{"formula": "tetragonal La2ScIr4Ga3", "sg": "P-4m2", "xc": "r²SCAN", "Bader volume averaged over La sites [Å³]": 21.0, "Bader volume averaged over Sc sites [Å³]": 11.0, "Bader volume averaged over Ir sites [Å³]": 24.9, "Bader volume averaged over Ga sites [Å³]": 14.3}
{"formula": "monoclinic Zn5Ge", "sg": "C2/m", "case": "on the lattice of Pd5Ge", "xc": "r²SCAN", "lowest ω_opt(Γ) (< 0 if imaginary) [cm⁻¹]": -69.49}
{"formula": "RbCoCrTe3", "sg": "P21/m", "xc": "r²SCAN+rVV10", "D(EF) [per eV per atom]": 0.27}
{"formula": "triclinic V2OF5", "sg": "P1", "xc": "r²SCAN+U", "density-of-states mass of conduction electrons [m_e]": 12, "300 K effective density of conduction-band states NC [cm⁻³]": 9.9e+20, "ΔE to next CB (same spin) [eV]": 0.37, "separation between the spin-up and spin-down conduction band minima [eV]": 1.01, "effective hole mass [m_e]": 6.9, "m*_DOS,h [m_e]": 7.8}
{"formula": "tetragonal Mn3Si4", "sg": "I4/mmm", "xc": "PET-OMat-S (machine-learned potential)", "formation enthalpy [eV atom⁻¹]": -0.41}
{"formula": "tausonite (SrTiO3)", "case": "nickel atom occupying a strontium lattice site (Ni_Sr)", "xc": "DD-RSH-CAM", "remark": "The perfect crystal gains by a distortion that a defect or a carrier set off in another calculation, so it is probably unstable at 0 K, and these numbers are for the undistorted form", "lattice relaxation energy for hole capture by the 0 charge state [eV]": 1.15, "free-to-bound emission linewidth at 300 K (hole capture in charge state 0) [eV]": 0.65}
{"formula": "Ca2HgSSe2", "sg": "Cmc21", "xc": "r²SCAN", "volume [Å³/atom]": 29.7}
{"formula": "orthorhombic YZnGa", "sg": "Imm2", "xc": "r²SCAN", "real dielectric function ε1(633 nm)": -4.1, "optical dielectric constant (imaginary part, 633 nm)": 12}
{"formula": "monoclinic Y6ScAl2", "sg": "C2/m", "xc": "r²SCAN", "single-crystal elastic constant C44 [GPa]": 36.4, "single-crystal elastic constant C55 [GPa]": 19.1, "single-crystal elastic constant C66 [GPa]": 46.1, "single-crystal elastic constant C15 [GPa]": -12.0, "single-crystal elastic constant C25 [GPa]": 6.3, "single-crystal elastic constant C35 [GPa]": 8.1}
{"formula": "trigonal Pb3Sn3SSe5", "sg": "P3m1", "xc": "r²SCAN", "remark": "doubtful: the gap is so narrow that the bands may be inverted", "hole eff. mass (directional harmonic avg.) [m_e]": 0.142}
{"formula": "(C4H6O6)(C4H4N2)", "sg": "P1", "xc": "r²SCAN + spin-orbit coupling", "valence-band spin-splitting energy [meV]": 0.00, "spin splitting ΔCB [meV]": 0.00}
{"formula": "hexagonal Hf5GaSn3", "sg": "P63/mcm", "xc": "r²SCAN, with independent particles", "thin-film extinction coefficient (k) at λ = 193 nm": 2.56, "film RI at 193 nm": 1.78}
{"formula": "orthorhombic SrCaMgSbAs", "sg": "Cmc21", "xc": "r²SCAN+rVV10", "energy above hull (E_hull) [meV atom⁻¹]": 0.0, "E_coh per atom [eV atom⁻¹]": 3.57, "crystallographic density Dx [g/cm3]": 4.07, "spin-orbit-corrected formation energy per atom [eV atom⁻¹]": -1.206}
{"formula": "Rb2TeO3", "sg": "P321", "case": "+1.5% biaxial strain in the (0001) plane, other dimensions held", "xc": "HSE06", "lowest ω_opt(Γ) (< 0 if imaginary) [cm⁻¹]": 49.26}
{"formula": "moganite (SiO2)", "case": "boron atom occupying a silicon lattice site (B_Si), site 8f at 0.17 0.25 0.15", "xc": "r²SCAN with HSE06 band edges", "remark": "further charges may be stable", "trap level Et − Ev (0/−) [eV]": 2.92, "trap depth Ec − Et (0/−) [eV]": 4.85}
{"formula": "triclinic Mg5I2O12", "sg": "P1", "xc": "r²SCAN", "nearest-neighbour bond length d(I–O) [Å]": 1.84, "nearest-neighbour bond length d(Mg–O) [Å]": 1.95}
{"formula": "Ca2Co3O8", "sg": "P-1", "case": "at 600 K", "xc": "r²SCAN+U", "50% thermal conductivity accumulation frequency [cm⁻¹]": 93, "90% thermal conductivity accumulation frequency [cm⁻¹]": 240}
{"formula": "HP3-SiS2", "experiment": "SiS2 (orthorhombic, Ibam): density = 2.04 g/cm³", "xc": "r²SCAN", "modulus of rigidity (G) [GPa]": 21.9, "Young modulus [GPa]": 52.8, "Poisson ratio (ν)": 0.21, "crystallographic density Dx [g/cm3]": 2.28, "incompressibility K [GPa]": 28.4, "A^U": 2.3}
{"formula": "orthorhombic CrB2O6", "sg": "Ibam", "xc": "r²SCAN + spin-orbit coupling", "valence-band spin-splitting energy [meV]": 0.00, "k-linear spin-splitting coefficient of the valence band [eV Å]": 0.00, "spin splitting ΔCB [meV]": 0.00, "conduction-band spin-splitting constant α [eV Å]": 0.00}
{"formula": "cubic Mg6MnO8", "sg": "Fm-3m", "xc": "r²SCAN+U", "crystallographic density Dx [g/cm3]": 3.73, "energy relative to competing phases [meV atom⁻¹]": -13}
{"formula": "orthorhombic Co3Ga2B2", "sg": "Cmmm", "xc": "PBEsol", "electronic density of states near the Fermi level (within about 0.2 eV) [states/eV per atom]": 0.648, "isotropic shear modulus μ (Hill approximation) [GPa]": 67.38, "E_Hill [GPa]": 182.0, "Poisson's ratio (Hill)": 0.350, "longitudinal wave speed cL in a polycrystal [km/s]": 5.940, "vt (polycrystal) [km/s]": 2.850}
{"formula": "tetragonal BaZnPF", "sg": "P4/nmm", "experiment": "volume = 20.42 Å³/atom (293 K, diffraction)", "xc": "r²SCAN", "volume [Å³/atom]": 20.4}
{"formula": "orthorhombic PtSc6S4", "sg": "Cmcm", "xc": "r²SCAN", "D(EF) [per eV per atom]": 0.45}
{"formula": "monoclinic Sr2InNbO6", "sg": "P21/c", "case": "oxygen vacancy (V_O), site 4e at 0.26 0.73 0.46", "xc": "r²SCAN with HSE06 band edges", "number of unpaired spins in charge state +2": 0.00, "number of unpaired spins in charge state +1": 1, "number of unpaired spins in charge state 0": 0.00, "number of unpaired spins in charge state -1": 1}
{"formula": "triclinic C18H30N12NiO8S6", "sg": "P-1", "xc": "r²SCAN+rVV10", "volume [Å³/atom]": 9.9}
{"formula": "rhombohedral Y2NiZnO6", "sg": "R-3", "xc": "vdW-DF2", "remark": "doubtful: it includes the strain energy of another functional's geometry", "formation enthalpy [eV atom⁻¹]": -2.52}
{"formula": "orthorhombic Sc3GaN", "sg": "Cmcm", "xc": "r²SCAN", "single-crystal elastic constant C44 [GPa]": 92.1, "single-crystal elastic constant C55 [GPa]": 82.5, "single-crystal elastic constant C66 [GPa]": 78.2}
{"formula": "VRh6Pd", "sg": "P4/mmm", "xc": "r²SCAN", "modulus of rigidity (G) [GPa]": 138, "Young modulus [GPa]": 351, "Poisson ratio (ν)": 0.28, "crystallographic density Dx [g/cm3]": 11.7, "incompressibility K [GPa]": 263, "A^U": 0.42}
{"formula": "hexagonal U2RhSi3", "sg": "P6/mmm", "xc": "r²SCAN", "unscreened plasma frequency [eV]": 1.46, "rms band velocity at the Fermi level [×10⁵ m/s]": 1.28, "electrical resistivity times electron MFP [×10⁻¹⁶ Ω m²]": 32.9, "plasma frequency along the direction where it is lowest [eV]": 1.44, "largest principal value of ωp [eV]": 1.50, "resistivity–mean free path product along the best axis [×10⁻¹⁶ Ω m²]": 31.8}
{"formula": "tetragonal HfNi4S4", "sg": "I-42m", "xc": "WC", "electronic density of states near the Fermi level (within about 0.2 eV) [states/eV per atom]": 0.850}
{"formula": "monoclinic AuScSnTe3", "sg": "P21/m", "xc": "r²SCAN + spin-orbit coupling", "remark": "The undoped crystal's own electrons and holes change the coefficient by 10 μV/K or more up to 10¹⁹ per cm³ at 600 K and up to 10²⁰ at 900 K, and the second set's often at heavier doping and lower temperature too. Those values hang on the gap, and on giving electrons and holes the same relaxation time. r2SCAN usually makes a gap too narrow. HSE06 gives these bands a gap of 0.54 eV", "intrinsic Seebeck coefficient at 300 K with DOS scattering [uV/K]": -150, "intrinsic Seebeck coefficient at 600 K with DOS scattering [uV/K]": 1, "intrinsic Seebeck coefficient at 900 K with DOS scattering [uV/K]": 55}
{"formula": "YCo2Al3", "sg": "Cmcm", "xc": "r²SCAN", "total magnetic moment per atom [Bohr magnetons per atom]": 0.00}